Simulation summary

[r²SCAN] Mo7Mn in R-3m: mean atomic volume = 15.4 Å^3/atom
[r²SCAN+D3(BJ)-ATM] ordered Cs0.5Rb0.5KAuBi in Pm (remark: doubtful: it includes the strain energy of another functional's geometry): mixing energy relative to CsK3Au2Bi2 and CsRb3Au2Bi2 in the Pm structure = 7.265 meV atom⁻¹
[r²SCAN] Ta2Al3 in C2/m: mean Ta Bader volume = 21.1 Å³, mean Al Bader volume = 13.3 Å³
[r²SCAN] CeFeGe3 in I4mm, uniaxial [001] strain of -2%: strain energy = 3.402 meV atom⁻¹, σ (uniaxial, tension positive) = -2.812 GPa
[r²SCAN+rVV10] NaLa2Ag3Te8 in P4mm: modulus of rigidity = 14 GPa, elastic modulus = 36 GPa
[r²SCAN+rVV10] C8H16 in P2_1/c: E_f = -0.18 eV atom⁻¹
[LDA] Y3Ag3Si2Ge in P31m, Sb_Si, substituted fraction x = 1/6 (remark: doubtful: it includes the strain energy of another functional's geometry): substitutional energy = -0.09 eV
[r²SCAN] MgNi4In8 in I4/mmm: modulus of rigidity = 29.7 GPa, elastic modulus = 80.2 GPa, Poisson's ratio ν = 0.35, D_calc = 8.14 g/cm3, bulk modulus of elasticity = 89.6 GPa, AU = 0.28
[r²SCAN] SrHfO3 in Cmcm, (110) surface, ending in 2 O over O: mean specific surface energy = 1.43 J m-2, position of filled surface states above the valence band edge = 0.43 eV, mean tensile surface stress τ (in-plane average) = 1.3 N/m
[r²SCAN+rVV10] ordered K0.5Na1.5USe3 in C2/m: closest U–Se contact distance = 2.69 Å, closest Na–Se contact distance = 2.91 Å, closest K–Se contact distance = 3.16 Å
[r²SCAN+rVV10] tantalum titanium niobium silicon oxide glass (Ta0.53Ti0.28Nb0.11Si0.08O2.32) (remark: a learned potential made the glass): material density = 6.03 g/cm3
[r²SCAN] Ta7Mo in Pmmm: ρ × λ (worst axis) = 10.4 ×10⁻¹⁶ Ω m²
[r²SCAN+rVV10] RbBiIn2I6 in R3: mean Rb Bader volume = 31.5 Å³, mean Bi Bader volume = 24.9 Å³, mean In Bader volume = 31.1 Å³, mean I Bader volume = 54.6 Å³
[HSE06] BiSbS3 in Pnma: calculated min. direct gap = 1.89 eV, calculated SOC-corrected band gap = 1.39 eV, calculated smallest direct gap including spin–orbit coupling (SOC) = 1.42 eV
[r²SCAN with HSE06 band edges] double perovskite La2MgPtO6, Mg_Pt (remark: further charges may be stable): ZPL position for electron capture by a center of charge -1 = 3.29 eV, lattice reorganization energy λ (e⁻ capture, initial q = -1) = 0.62 eV, ⟨ħω⟩ (e⁻ capture, initial q = -1) = 67 meV, lower-bound Huang-Rhys factor for capture of an electron by the defect with charge -1 = 9.3, classical activation energy for non-radiative electron capture by a centre of charge -1 = 2.87 eV, free-to-bound emission peak (radiative electron capture, initial q = -1) = 2.67 eV
[r²SCAN+rVV10] Y3GaS (130) surface in Cmcm, outermost layer YGa, subsurface 2 Y: work function Φ = 3.33 eV
[r²SCAN] Cs2KPb2Cl8 in P-1: mean atomic volume = 46.9 Å^3/atom
[r²SCAN+rVV10] P6_3/mmc NiAs(10-11)/R-3m NaScO2(0001) stack (remark: this method failed a lab check: work of separation): work of separation = 0.619 J m-2
[an estimate of Ce³⁺'s light (r²SCAN+U ΔSCF and a learned potential's force constants)] GdLuO3 in Pnma: estimated ΔE_Stokes(Ce³⁺) = 0.37 eV, est. emission FWHM per band (Ce³⁺ doublet, 300 K) = 240 meV
[r²SCAN] CTGS (CTGS): stiffness matrix element C11 = 160 GPa, stiffness matrix element C12 = 77.6 GPa, stiffness matrix element C13 = 80.4 GPa, stiffness matrix element C33 = 230 GPa, stiffness matrix element C44 = 33.0 GPa, stiffness matrix element C14 = -0.6 GPa; vs measured: C11 = 156.4 GPa (296 K, at constant electric field), C12 = 74.6 GPa (296 K, at constant electric field), C13 = 77.6 GPa (296 K, at constant electric field), C33 = 225.1 GPa (impedance and pulse-echo), C44 = 41.7 GPa (296 K, at constant electric field)
[r²SCAN+rVV10] Ba2Pd6BiTe in C2/m: ε2^inter(0.5 eV) = 23, ε2^inter(0.75 eV) = 16, ε2^inter(1 eV) = 17, ε2^inter(1.25 eV) = 19, ε2^inter(1.5 eV) = 21, ε2^inter(2 eV) = 15
[r²SCAN] LuCuO2 in P6_3/mmc: band gap pressure coefficient = 22.1 meV/GPa, calculated volumetric deformation potential of the energy gap = -2.91 eV, calculated direct band gap deformation potential ∂Eg,dir/∂ln V = -3.07 eV, bulk modulus of elasticity = 131 GPa
[r²SCAN] Sc2Te in Pnma: average on-site force constant of Sc = 92 N/m, average on-site force constant of Te = 120 N/m
[r²SCAN+rVV10 with HSE06 band edges] ordered Hg0.125Cd0.875Te in F-43m, Te_i, under the most favorable growth conditions for the defect: formation energy ΔEf with the Fermi level at the center of the bandgap = 1.73 eV